Hf5Fe3 intermetallic (P4/mmm) by r2SCAN -> CIELAB lightness L* 76, CIELAB red-green coordinate a* 4, b* value 3, chroma C* 5
chalcopyrite InGaP2 (I-42d) by r2SCAN+rVV10 -> ρ_calc 4.53 g/cm³, energy relative to the most stable decomposition products 10 meV atom⁻¹, cohesive energy per atom 3.62 eV atom⁻¹
TiP2 (Pnma) by r2SCAN -> enthalpy of formation -0.88 eV atom⁻¹
Sr10Si10O (Immm) by r2SCAN -> Im ε_inter at ħω = 3 eV 12, Im ε_inter at ħω = 5 eV 7.2
Ce3Au3Sb4 (cerium gold antimonide) (I-43d) by r2SCAN+rVV10 shifted to the HSE06 gap -> direct optical absorption coefficient α at λ = 589 nm 37 per μm, ideal solar cell efficiency η (thickness L = 0.5 μm, direct absorption) 24.0 %
Ni3Ge2 (nickel germanide) (Pmma), (001) face, outermost layer Ge, subsurface 2 Ni by r2SCAN -> work function 4.55 eV
Ca2HfRuO6 (calcium hafnium ruthenium oxide) (Cc) by r2SCAN -> stabilization energy of the best altermagnetic state over the best non-altermagnetic state -47.4 meV per magnetic atom
ZnFe2O4 (zinc iron oxide) (R-3) by HSE06 -> V/N 13.6 Å^3/atom; vs experimental value: ZnFe2O4 (Fd-3m): volume 10.74 Å³/atom (diffraction)
BaLuCuSe3 (barium lutetium copper selenide) (Cmcm) by r2SCAN+rVV10 -> enthalpy of formation -1.81 eV atom⁻¹
MgHfIrAl intermetallic (F-43m), keeping the MgHfIrGa lattice by HSE06 -> lowest zone-center optical phonon frequency (negative if imaginary) 115.1 1/cm
Ta3W3B4 (tantalum tungsten boride) (Amm2) by r2SCAN -> CIELAB lightness L* 77, CIELAB red-green coordinate a* 2, b* value 1, chroma C* 2
Ca7NbSi2N9 (P21/m), (010) face, outermost layer half a plane of Ca, subsurface Ca, half a plane of Ca and 2 N, from the bulk band edges by HSE06 (remark: The ionisation energy lies outside the usual range, so it may be wrong) -> E_vac − E_CBM -1.32 eV
Y2RuPt3Al4 intermetallic (P-4m2) by r2SCAN -> Im ε_inter at ħω = 3 eV 7.9, Im ε_inter at ħω = 5 eV 6.8
ScNiZn intermetallic (Pnma) by r2SCAN -> average QTAIM charge of Sc 1.54 e, average QTAIM charge of Ni -1.17 e, average QTAIM charge of Zn -0.36 e
Pd14PtIn (Amm2) by r2SCAN -> 4d orbital population per Pd atom (occupied states) 9.3, centre of gravity of the occupied Pd 4d states with respect to the Fermi energy -2.53 eV, 5d orbital population per Pt atom (occupied states) 9.0, centre of gravity of the occupied Pt 5d states with respect to the Fermi energy -2.98 eV, 5s orbital population per In atom (occupied states) 1.1, centre of gravity of the occupied In 5s states with respect to the Fermi energy -6.64 eV
Ca2MoO5 (calcium molybdenum oxide) (C2), at a temperature of 300 K by r2SCAN -> upper cut-off frequency enclosing 50% of the integrated spectral thermal conductivity κ(ω) for 100 nm grains 78 1/cm, upper cut-off frequency enclosing 90% of the integrated spectral thermal conductivity κ(ω) for 100 nm grains 338 1/cm
Ba2GaNbO6 (Fm-3m) by PBEsol -> static dielectric constant κ 31.2
Y4Pt4Ga intermetallic (C2/m) by LDA -> V/N 20.6 Å^3/atom
CaBi2SnO6 (calcium bismuth tin oxide) (R3) by r2SCAN -> highest longitudinal-optic (LO) polar mode frequency 622 1/cm
RbCoO2 (rubidium cobalt oxide) (P63/mmc) by PBEsol -> elastic constant C33 247.0 GPa, elastic constant C44 60.57 GPa, Poisson's ratio (Hill) 0.258, longitudinal wave velocity of the polycrystalline aggregate 6.287 km s⁻¹, S-wave velocity of the polycrystalline material 3.590 km s⁻¹, θD^el 522.7 K
Y8PdGa2 (C2/m) by r2SCAN -> width of the hyperbolic frequency range 0.00 eV, average interband ε₂ between 800 and 2500 nm 35
monoclinic BiS2(10-1)/tetragonal BaTiO3(100) by r2SCAN+rVV10 -> work of separation W_sep 0.878 J m⁻², shortest interatomic distance across the interface 2.28 Å, interface dipole (ID) 0.804 eV
ordered Hg0.25Zn0.75Se (P-43m) by LDA -> lowest zone-center optical phonon frequency (negative if imaginary) 36.76 1/cm
Fe5O8 (iron oxide) (P4332) by r2SCAN -> enthalpy of formation -1.59 eV atom⁻¹